Computed values

DFT (PBEsol) gives 1:2 ordered perovskite barium nickel niobate (-1.5% axial strain in the [11-20] direction) (remark: doubtful) a me* of 1.00 m₀.
DFT (r2SCAN) gives PtRhNiMo (I-4m2, tetragonal) a density of states at the Fermi energy of 0.73 per eV per atom.
r2SCAN+U+rVV10 predicts that CrBaCsCl6 (P312, trigonal) has an energy above the convex hull of 126 meV/atom and a mass density of 2.80 g/cc.
DFT (r2SCAN) gives Lu2BaO4 (Fd-3m, cubic) an electronic contribution to the dielectric constant of 3.78, a lattice contribution to the static dielectric constant of 12.0, a real part of the refractive index of 1.94, a Δn of 0.000, a R (below Eg) of 0.103 and an electronic polarisability of 13.5 Å³ per formula unit.
DFT (r2SCAN) predicts that Pb3Pt2RhEuLa2 (Amm2, orthorhombic) has a resistivity–mean free path product along the worst axis of 43.8 ×10⁻¹⁶ Ω m².
r2SCAN+U predicts that CeBaI4 (C2/c, monoclinic) has an enthalpy of formation of -1.87 eV atom⁻¹.
DFT (r2SCAN) gives Al9Mg5 (R-3m, rhombohedral) a C_abs/V of a small sphere in water (400–700 nm) of 5.2 μm²/μm³ and a C_abs/V of a small sphere in water (700–1350 nm) of 1.5 μm²/μm³.
DFT (r2SCAN) predicts that ZnMgSe2 (P-4m2, tetragonal) (m/n superlattice, m = 1, n = 1) has a mean phonon thermal conductivity κph at a temperature of 300 K of 16.01 W/(m·K), a lattice thermal conductivity perpendicular to the c axis at 300 K of 16.85 W/(m·K), a lattice thermal conductivity κL along c at 300 K of 14.33 W/(m·K) and a Tr(κL)/3 at 300 K with zero isotopic mass variance of 17.10 W/(m·K).
r2SCAN+rVV10 predicts that a random solid solution of SnxHf1−xSe2 (x = 0.481) (P-3m1, trigonal) has an enthalpy of formation of -0.97 eV atom⁻¹.
DFT (r2SCAN) gives AuScY2O (P4/mmm, tetragonal) (remark: metallic, and in good metals electrons carry most of the heat) a K/G of 1.82, a longitudinal speed of sound of 4.93 km s⁻¹, a transverse acoustic velocity of 2.78 km s⁻¹, a mean sound speed of 3.09 km s⁻¹, a Debye temperature of 343 K and a glass limit of κ_lat of 0.81 W/(m·K).
DFT (r2SCAN) predicts that Sc6BiO12 (R-3, rhombohedral) has a F_vib including zero-point energy at 50 K of 63 meV/atom, a F_vib including zero-point energy at 100 K of 61 meV/atom, a F_vib including zero-point energy at 200 K of 53 meV/atom, a F_vib including zero-point energy at 298 K of 37 meV/atom, a F_vib including zero-point energy at 600 K of -49 meV/atom and a F_vib including zero-point energy at 1000 K of -219 meV/atom.
DFT (PBEsol) predicts that Al2RhRu2Ta (P4mm, tetragonal) (remark: without LO-TO splitting) has a highest-frequency Γ mode without LO–TO splitting of 398 1/cm.
DFT (r2SCAN) gives Zn5IrY6 (Cmmm, orthorhombic) a mean atoms-in-molecules (AIM) charge on Y of 1.52 e, a mean atoms-in-molecules (AIM) charge on Ir of -2.55 e and a mean atoms-in-molecules (AIM) charge on Zn of -1.32 e.
DFT (r2SCAN) gives Zn6ZrSc (Amm2, orthorhombic) an imaginary dielectric function ε2 (interband only) at 0.5 eV of 91, an imaginary dielectric function ε2 (interband only) at 0.75 eV of 62, an imaginary dielectric function ε2 (interband only) at 1 eV of 52, an imaginary dielectric function ε2 (interband only) at 1.25 eV of 28, an imaginary dielectric function ε2 (interband only) at 1.5 eV of 23 and an imaginary dielectric function ε2 (interband only) at 2 eV of 16.
r2SCAN with hybrid band edges gives a Hf0.8Ba0.2O1.8 gate dielectric on 4H-SiC (remark: a learned potential made the glass; this method failed a lab check: barrier for electrons) a CBO (Hf0.8Ba0.2O1.8 relative to 4H-SiC) of 0.825 eV.
DD-RSH-CAM predicts that a vacancy on the oxygen sublattice (V_O) in Hf2Ba3O7 (I4/mmm, tetragonal) (Wyckoff 2b, (x, y, z) = (0, 0, 0.5)) (remark: further charges may be stable) has a (+/2+) thermodynamic transition level above the valence band edge of 4.11 eV, a (+/2+) thermodynamic transition level below the conduction band edge of 2.30 eV, a (0/+) thermodynamic transition level above the valence band edge of 5.17 eV and a (0/+) thermodynamic transition level below the conduction band edge of 1.24 eV.
r2SCAN+rVV10 gives P-4m2 InGaAs2(100) [zincblende (110)] on P41212 SiO2(100) a closest atomic contact across the interface of 1.81 Å.
r2SCAN+rVV10 gives RuCs2I2F4 (C2/m, monoclinic) an effective valence band density of states (300 K) of 4.9e+19 cm⁻³, a spacing between the uppermost valence band and the next one of like spin of 0.91 eV and an energy offset to the valence-band maximum of the other spin channel of 0.45 eV.
DFT (r2SCAN) predicts that P2O5 (diphosphorus pentoxide) (C2, monoclinic) has a cell volume per atom of 12.4 Å3/atom. Measurements on P2O5 (Pnma) find a volume of 11.69 Å³/atom (diffraction).
hybrid DFT (HSE06) gives BaCu2GeS4 (P3121) a calculated band gap of 2.47 eV. In experiments on it, the band gap is 2.49 eV (UV-vis diffuse reflectance).
r2SCAN+U shifted to the HSE06 gap predicts that VCaLiF6 (P312, trigonal) has a no(589 nm) of 1.48 and a nc(589 nm) of 1.47.
DFT (r2SCAN) gives the IrZrHf(210) surface (Fmmm, orthorhombic) a surface formation energy of 2.04 J m⁻².
DFT (r2SCAN) gives Cu4HfSi2 (P4_2/mnm, tetragonal) a mean imaginary part of the interband dielectric function from 800 to 2500 nm of 38.
DFT (r2SCAN) gives B2Al2PAs3 (Cm, monoclinic) a mass density of 3.889 g/cc, an average nearest-neighbour interatomic distance of 2.141 Å, a lattice parameter along the a axis of 13.85 Å, a b of 3.640 Å, a length of lattice vector c of 6.303 Å and an angle between the a and c axes of the conventional cell of 117.1 °.